First-principles data

## BaNi2P2 (I4/mmm, tetragonal), spin-orbit: if heavy
isotropic Eliashberg theory in r²SCAN results
isotropic Migdal–Eliashberg critical temperature: 3.4 K
experiment: superconducting temperature 2.5 K (by dc magnetisation, on a polycrystal)